LaPtGeSi in P21/m was studied in AM05, where its DOS within ~0.4 eV of EF equals 0.368 states/eV per atom.

Within HSE06+BSE, CsK2AsO4 in I-42m (+1% uniaxial strain along [110]) is found to have a binding energy of the first direct exciton of 1.193 eV and a BSE refractive index at 589 nm of 1.725.

Within r2SCAN+D3(BJ), vacancy-ordered double perovskite Rb2SnCl6 in Fm-3m (+2% uniaxial strain along [001]) (remark: without LO-TO splitting) is found to have a highest Γ-point phonon frequency of 313 cm^-1. In the lab, unstrained Rb2SnCl6 (Fm-3m) shows a highest zone-centre phonon of 318.2 cm⁻¹ (single crystal, 295 K, Raman).

Within r2SCAN+rVV10, C5H10N10O2 in P-1 is found to have a mean C Bader volume of 7.7 Å^3, a mean H Bader volume of 5.1 Å^3, a mean O Bader volume of 15.4 Å^3 and a mean N Bader volume of 13.6 Å^3.

melt-quenched amorphous tungsten-nitrogen (62 at.% W and 38 at.% N) was studied in DFT (r2SCAN) (remark: a learned potential made the glass), where its harmonic specific heat at 100 K equals 0.0963 J/(g K), its harmonic specific heat at 150 K equals 0.125 J/(g K), its harmonic specific heat at 200 K equals 0.145 J/(g K), its harmonic specific heat at 250 K equals 0.160 J/(g K), its harmonic specific heat at room temperature equals 0.170 J/(g K) and its harmonic specific heat at 400 K equals 0.184 J/(g K).

Within DFT (r2SCAN), DyPd2Si2 in I4/mmm is found to have a number of 5d electrons per dysprosium atom in filled states of 2.1, a centre of gravity of the occupied Dy 5d states with respect to the Fermi energy of -2.70 eV, a number of 4d electrons per palladium atom in filled states of 9.3, a centre of gravity of the occupied Pd 4d states with respect to the Fermi energy of -3.97 eV, a number of 3p electrons per silicon atom in filled states of 2.9 and a centre of gravity of the occupied Si 3p states with respect to the Fermi energy of -3.70 eV.

Al2Se2S in Imm2 (absolute temperature 300 K) was studied in r2SCAN+rVV10, where its lattice thermal conductivity along the a axis within a single 100 nm grain equals 12 W/mK, its intragrain lattice thermal conductivity along b for a grain size of 100 nm equals 5.5 W/mK and its κL ∥ c (within one 100 nm grain) equals 4.8 W/mK.

Within DFT (r2SCAN), LaCuAsP in Imm2 is found to have an ε″ (interband, 0.5 eV) of 20, an ε″ (interband, 0.75 eV) of 11, an ε″ (interband, 1 eV) of 8.5, an ε″ (interband, 1.25 eV) of 8.3, an ε″ (interband, 1.5 eV) of 9.2 and an ε″ (interband, 2 eV) of 13.

Within r2SCAN + spin-orbit coupling, ScPtBi in F-43m (remark: The undoped crystal's own electrons and holes change the coefficient by 10 μV/K or more up to 10¹⁹ per cm³ at 300 K, up to 10²⁰ at 600 K and up to 10²⁰ at 900 K, and the second set's often at heavier doping and lower temperature too. Those values, of which some even have their sign reversed, hang on the gap, and on giving electrons and holes the same relaxation time. HSE06 gives these bands no gap) is found to have a Seebeck coefficient at zero doping and 300 K with 1/τ(E) ∝ DOS(E) of -30 μV K⁻¹, a Seebeck coefficient at zero doping and 600 K with 1/τ(E) ∝ DOS(E) of -15 μV K⁻¹ and a Seebeck coefficient at zero doping and 900 K with 1/τ(E) ∝ DOS(E) of -3 μV K⁻¹.

Within DFT (r2SCAN), amorphous nickel-niobium-molybdenum (60 at.% Ni, 31 at.% Nb and 9 at.% Mo) (remark: a learned potential made the glass) is found to have a ρKG(300 K) of 145 uOhm cm.

Ba3CdGe2O8 in P-3m1 was studied in hybrid DFT (HSE06), where its calculated direct band gap equals 5.04 eV and its calculated band gap with SOC equals 4.85 eV.

Within r2SCAN+rVV10, the (10-1) surface of RbAgHfSe3 in P2_1/m is found to have a surface energy per unit area of 0.39 J/m2.

Within DFT (r2SCAN), YGe3 in Cmcm (absolute temperature 300 K) (remark: metallic, and in good metals electrons carry most of the heat; the lattice part leaves out scattering by electrons, so may be too high) is found to have an a-axis phonon thermal conductivity κph of 1.8 W/mK, a lattice thermal conductivity along [010] of 1.2 W/mK and a lattice thermal conductivity κl in the c direction of 2.9 W/mK.

Within DFT (r2SCAN), La6NiRhIr2 in R3 is found to have a ρλ along the worst axis of 28.8 ×10⁻¹⁶ Ω m².

Within DFT (r2SCAN), IrInGe in Pnma is found to have an Ir 5d projected DOS at the Fermi level (states/eV per Ir atom) of 0.50, an In 5s projected DOS at the Fermi level (states/eV per In atom) of 0.11, an In 5p projected DOS at the Fermi level (states/eV per In atom) of 0.20, a Ge 4s projected DOS at the Fermi level (states/eV per Ge atom) of 0.11 and a Ge 4p projected DOS at the Fermi level (states/eV per Ge atom) of 0.23.

Sc4S3 in R-3m was studied in rVV10, where its DOS within ~0.2 eV of EF equals 0.622 states/eV per atom.

RbAgS3 in C2/c was studied in r2SCAN+rVV10, where its calculated bandgap energy equals 1.27 eV.

La2YP3 in P-3m1 was studied in r2SCAN+rVV10, where its number of 5d electrons per lanthanum atom in filled states equals 1.9, its number of 4f electrons per lanthanum atom in filled states equals 0.2, its centre of gravity of the occupied La 4f states with respect to the Fermi energy equals -1.25 eV, its number of 4d electrons per yttrium atom in filled states equals 1.8, its number of 3p electrons per phosphorus atom in filled states equals 4.0 and its centre of gravity of the occupied P 3p states with respect to the Fermi energy equals -1.69 eV.

melt-quenched amorphous silicon-arsenic-antimony-tellurium (13 at.% Si, 31 at.% As, 15 at.% Sb and 41 at.% Te) was studied in a learned potential, where its density ρ equals 5.091 g cm⁻³, its total atom concentration equals 31.457 atoms/nm³ and its mean coordination number equals 2.862.

Within DFT (r2SCAN), Ti6GeN in R-3m is found to have an E_f of -0.71 eV atom⁻¹.

Within DFT (r2SCAN), RhPd2Cu in P4/mmm is found to have a magnetization of 0.39 T and a spin polarization at the Fermi level of -43 %.

Within r2SCAN+DMFT at 600 K with a fixed double counting, paramagnetic, CoSn in P213 is found to have a paramagnetic DMFT band gap of 0.0 eV. In experiments on CoSn (P6/mmm), the band gap is 0 eV (metallic, no gap).

AgCdF3 in Pm-3m was studied in PET-OMat-S (machine-learned potential), where its modulus of rigidity (Hill average) equals 11.84 GPa, its Young's modulus E in the Hill approximation equals 33.34 GPa, its C11 equals 111.4 GPa, its C12 equals 34.86 GPa, its C44 equals 3.88 GPa and its Voigt-Reuss-Hill Poisson ratio ν_VRH equals 0.408.

Ge2Si in Fm-3m was studied in DFT (PBEsol), where its lowest optical-branch frequency at the BZ center (negative for an imaginary mode) equals 138.3 cm^-1.